Calculated properties

compound  space group  system  lab value  theory  remark  result
monoclinic V5Se8  C2/m  -  -  HSE06  -  calculated least direct gap 0.66 eV
rhombohedral Na2Li6PtO6  R-3  -  -  HSE06  -  calculated least direct gap 3.80 eV; calculated band gap with spin-orbit coupling 3.78 eV; calculated least direct gap with spin-orbit coupling 3.78 eV
alpha′-Ga2S3  Cc  -  band gap 3.2 eV  HSE06  -  calculated least direct gap 2.95 eV
monoclinic C11H15N3O5  P21  -  -  r²SCAN+rVV10  -  calculated least direct gap 4.51 eV
In6S7  P21/m  on the r2SCAN structure  band gap 0.64 eV (single crystal, electrical conductivity and Hall coefficient against temperature)  G0W0 from HSE06  -  calculated least direct gap 1.21 eV
tetragonal ordered In0.5Al0.5P  P-4m2  -  In0.5Al0.5P (zincblende random alloy, F-43m): smallest direct gap 2.6 eV (film, low-temperature optical absorption)  HSE06  -  calculated least direct gap 2.47 eV; calculated band gap with spin-orbit coupling 2.22 eV
monoclinic C11H12N2O2  P21  -  -  HSE06  -  calculated least direct gap 4.62 eV; calculated band gap with spin-orbit coupling 4.61 eV
pyrite-type MnSe2  Pa-3  at the r²SCAN equilibrium geometry  -  r²SCANh  -  calculated least direct gap 1.73 eV
AuScGeO5  P212121  -  -  r2SCAN  -  calculated least direct gap 2.52 eV
orthorhombic Na2CaMoF8  Pmmm  -  -  HSE06  -  calculated least direct gap 3.29 eV
tetragonal LaGaN2  I-42d  -  -  r2SCAN  -  calculated least direct gap 2.53 eV
α-EuB2O4  -  -  -  HSE06  -  calculated least direct gap 2.47 eV
tetragonal CsKMnF4  I4mm  -  -  HSE06  -  calculated least direct gap 5.01 eV
CsMnRuCl6  P312  -  -  HSE06  -  calculated least direct gap 2.04 eV
monoclinic BaBi2B4O10  P21/c  -  -  HSE06  -  calculated least direct gap 4.74 eV; calculated band gap with spin-orbit coupling 4.29 eV; calculated least direct gap with spin-orbit coupling 4.33 eV
hexagonal Sb2Si3O9  P63/m  -  -  HSE06  -  calculated least direct gap 5.89 eV; calculated band gap with spin-orbit coupling 5.64 eV; density 3.93 g/cm³; energy above competing phases 8 meV/atom
monoclinic ErBiI6  C2  -  -  HSE06  4f levels left out  calculated least direct gap 3.68 eV
rhombohedral Na2AgSbI6  R3  -  -  r²SCAN+rVV10  -  calculated least direct gap 2.23 eV; calculated band gap with spin-orbit coupling 1.64 eV
cubic ZrAuIn  F-43m  -  -  HSE06  -  calculated least direct gap 0.89 eV; density 9.94 g/cm³; energy above competing phases -63 meV/atom
orthorhombic CaYCuS3  Pnma  -  -  HSE06  -  calculated least direct gap 2.24 eV; calculated band gap with spin-orbit coupling 2.24 eV
hexagonal YScCSe  P-6m2  -  -  HSE06  -  calculated least direct gap 1.18 eV; calculated band gap with spin-orbit coupling 0.23 eV; calculated least direct gap with spin-orbit coupling 1.17 eV
cubic LiNbFeGe  F-43m  -  -  HSE06  -  calculated least direct gap 2.04 eV; calculated band gap with spin-orbit coupling 1.24 eV
γ-InSe  -  -  smallest direct gap 1.35 eV (rhombohedral), band gap 1.29 eV (γ)  HSE06  -  calculated least direct gap 1.15 eV; calculated band gap with spin-orbit coupling 1.12 eV
SrSi7P10  P1  -  -  HSE06  -  calculated least direct gap 1.48 eV
monoclinic La(SO4)Br  C2/m  -  -  HSE06  -  calculated least direct gap 4.81 eV; calculated band gap with spin-orbit coupling 4.76 eV
orthorhombic BaLa2In2S7  Pbam  at the r²SCAN equilibrium geometry  -  HISS  -  calculated least direct gap 2.63 eV
zinc-blende InP  F-43m  -  band gap 1.35 eV (300 K), band gap 1.35 eV (sphalerite, at Γ)  HSE06  -  calculated least direct gap 1.42 eV; calculated band gap with spin-orbit coupling 1.39 eV
tetragonal Ag2BeSiS4  I-4  -  -  HSE06  -  calculated least direct gap 3.52 eV; calculated band gap with spin-orbit coupling 3.37 eV
monoclinic C7H5ClO2Ru  P21/c  -  -  HSE06  -  calculated least direct gap 4.08 eV; calculated band gap with spin-orbit coupling 4.06 eV
orthorhombic HfSn3O8  Pmmm  -  -  HSE06  -  calculated least direct gap 3.43 eV; calculated band gap with spin-orbit coupling 3.43 eV
orthorhombic Rb3LuP2  Ibam  -  -  r²SCAN+rVV10  -  calculated least direct gap 1.11 eV
tetragonal Cu3SiO4  P4/n  -  -  r²SCAN+U+rVV10  -  calculated least direct gap 0.96 eV